First-principles data

Calculations on Hf₂TeO₆ (space group No. 15) with r2SCAN+rVV10 yield a magnetization M of 0.00 μB/atom.
Calculations on TiPdGe (space group F-43m) with PET-OMat-S (machine-learned potential) yield a lowest optical-branch frequency at the BZ center (negative for an imaginary mode) of 202.6 cm-1, a directionally averaged lattice thermal conductivity κL at 300 K of 23.18 W/(m K) and a directionally averaged lattice thermal conductivity at 300 K without isotope scattering of 24.94 W/(m K).
With r2SCAN+rVV10, we obtain for Sn₂InSr (space group No. 140) a magnetization M of 0.00 μB/atom.
With rev-vdW-DF2, we obtain for BiNaO₂ (space group No. 9) a density of 7.05 g cm⁻³ and an E_hull (compound itself excluded from the hull) of 31 meV atom⁻¹.
Calculations on ScC₂ (space group No. 191) with GGA-PBE yield a DOS within ~0.2 eV of EF of 0.353 states/eV per atom and a mean magnitude of the group velocity on the Fermi surface of 6.304 10⁵ m/s.
With GGA-PBEsol, we obtain for InPd₄RhSe (space group No. 123) (wavelength: 633, thickness: 10) a CIELAB chroma of 3, a solar absorptance of a flat surface of 35 %, a luminous transmittance in daylight (10 nm film) of 24 %, a hyperbolic bandwidth of 0.00 eV, a polarization-dependent reflectance difference (633 nm) of 6 points and a mean absorption cross section per unit volume of a small sphere in water at wavelengths from 400 to 700 nm of 17.3 μm² per μm³.
Calculations on graphite (C) (space group P63/mmc) (+1% biaxial strain in the (0001) plane) with GFN1-xTB (tight binding) yield a strain energy of 7.785 meV atom⁻¹ and an average in-plane stress (tensile positive) of 14.27 GPa.
Calculations on ZnAgKS₂ (space group No. 67) with HSE yield a computed energy band gap of 2.73 eV.
With r²SCAN, we obtain for TiPt4InSi (space group P4/mmm) a density of 14.37 g cm⁻³, an E_coh per atom of 5.59 eV per atom and a DOS at the Fermi level of 0.52 per eV per atom.
With r²SCAN, we obtain for AgBaLiS₂ (space group No. 131) an atomic volume of 21.7 Å³/atom.
Calculations on Ag₂Ba₂O (space group No. 72) with HSE yield an atomic volume of 32.4 Å³/atom.
With DFT-LDA, we obtain for rock-salt NbC (space group Fm-3m) (-0.75% uniaxial strain along [001]) a computed energy band gap of 0.00 eV. Experiment gives unstrained NbC (Fm-3m) a band gap of 0 eV (a metal, no gap).
With r2SCAN+rVV10, we obtain for Na2SnO2 (space group P21/c) a magnetization M of 0.00 μB/atom.
Calculations on NiAs-type nickel(II) telluride with GGA-PBE (remark: without LO-TO splitting) yield a maximum zone-center phonon frequency (no LO-TO splitting) of 195 cm-1.
With PET-OMat-S (machine-learned potential), we obtain for L12 Zn₃Ti (remark: without LO-TO splitting) a maximum zone-center phonon frequency (no LO-TO splitting) of 251 cm-1.
With PBEsol with the coupling to phonons, we obtain for SrRhAs (space group P213) a Sommerfeld coefficient of 2.06 mJ/(mol K²).